Calculations on B32 LiGa(110) on an orthorhombic LaYO₃(001) substrate with r²SCAN+rVV10 yield a shortest distance across of 1.83 Å.
Calculations on LaYAs₂ (R3̄m, #166) with r²SCAN+rVV10 yield an elastic constant (C11) of 139 GPa, an elastic constant (C12) of 39.0 GPa, an elastic constant (C13) of 52.4 GPa, an elastic constant (C33) of 128 GPa, an elastic constant (C44) of 63.9 GPa and an elastic constant (C14) of 18.8 GPa.
Calculations on the (112̄0) facet of BaCdOPo (P6₃mc, #186) (film thickness 6.7 Å) with r²SCAN+D4 yield a calculated smallest direct gap of 2.069 eV.
Calculations on electrons in Sr₂WN₃ (P1̄, #2) with r²SCAN with spin–orbit coupling (remark: The undoped crystal's own electrons and holes change the coefficient by 10 μV/K or more up to 10¹⁸ per cm³ at 900 K, and the second set's often at heavier doping and lower temperature too. Those values hang on the gap, and on giving electrons and holes the same relaxation time. r2SCAN usually makes a gap too narrow. HSE06 gives these bands a gap of 1.71 eV) yield a highest power factor over relaxation time (300 K) of 7.3 ×10¹⁰ W/(m K² s), a highest power factor over relaxation time (600 K) of 19 ×10¹⁰ W/(m K² s) and a highest power factor over relaxation time (900 K) of 29 ×10¹⁰ W/(m K² s).
With DFT-PBEsol, we obtain for HfFe₂Al (P4/mmm, #123) (P4/mmm ordering, 33% unlike pairs) a density of 9.951 g/cm³ and a mean distance to the nearest neighbour of 2.554 Å.
Calculations on BaCa2Au2 (I4/mmm) with DFT-r2SCAN yield a width of hyperbolic range of 0.00 eV and a mean interband ε2 from 800 to 2500 nm of 35.
With DFT-r2SCAN, we obtain for CoRu₃ (P6̄m2, #187) a bulk modulus of 291 GPa.
With DFT (LDA), we obtain for PS (C2/c) (at 1 GPa) a volume of 19.6 Å³ per atom. Experiment gives PS (C2/c) at ambient pressure a volume of 23.57 Å³/atom (diffraction).
With DFT-HSE06, we obtain for chalcopyrite CuInTe₂(103) on a chalcopyrite AgAlTe₂(103) substrate, coincidence cell 2 (remark: not checked against measurements) a valence offset (film less substrate) of 0.46 eV and a conduction offset (film less substrate) of -0.67 eV.
Calculations on a substitutional F impurity at the O site (FO) in AlSiO₃ (P3̄1m, #162) with DFT-HSE06 yield a transition level above valence band (+1/0) of 4.36 eV, a transition level below conduction band (+1/0) of 2.45 eV, a transition level above valence band (0/-1) of 4.93 eV and a transition level below conduction band (0/-1) of 1.88 eV.
With r²SCAN+rVV10, we obtain for C₁₄H₂₆CdN₂O₁₄S₂ (P1̄, #2) a volume of 9.3 Å³ per atom.
With r²SCAN+rVV10, we obtain for LuTa6Cl18 (R-3) a mean Bader basin volume (Lu) of 13.3 Å³, a mean Bader basin volume (Ta) of 13.6 Å³ and a mean Bader basin volume (Cl) of 27.0 Å³.
Calculations on Sc2Fe2Ge2C (C2/m) with DFT-r2SCAN yield an elastic constant (C44) of 105 GPa, an elastic constant (C55) of 70.5 GPa, an elastic constant (C66) of 69.0 GPa, an elastic constant (C15) of 16.7 GPa, an elastic constant (C25) of 2.6 GPa and an elastic constant (C35) of 3.8 GPa.
With PBE0, we obtain for Sn on In's site next to a vacancy of Zn in InGaZnO4 (P2/m) (an ordered alloy) (remark: the host may rearrange around Sn_In–v_Zn(+1); Sn_In–v_Zn can rearrange into a lower defect) a metastable transition level above valence band (+1/0) of 1.25 eV.
With r²SCAN+rVV10, we obtain for C₁₂H₁₄B₂F₈N₂ (P2₁/c, #14) an energy above hull of 156 meV/atom, a cohesive energy of 4.97 eV/atom and a density of 1.79 g/cm³.
Calculations on CaV₂O₄ (P2₁/c, #14) with r²SCAN+U yield a hole mass (normal to the bc plane) of 4.6 m_e, a hole mass (along b) of 19 m_e and a hole mass (along c) of 28 m_e.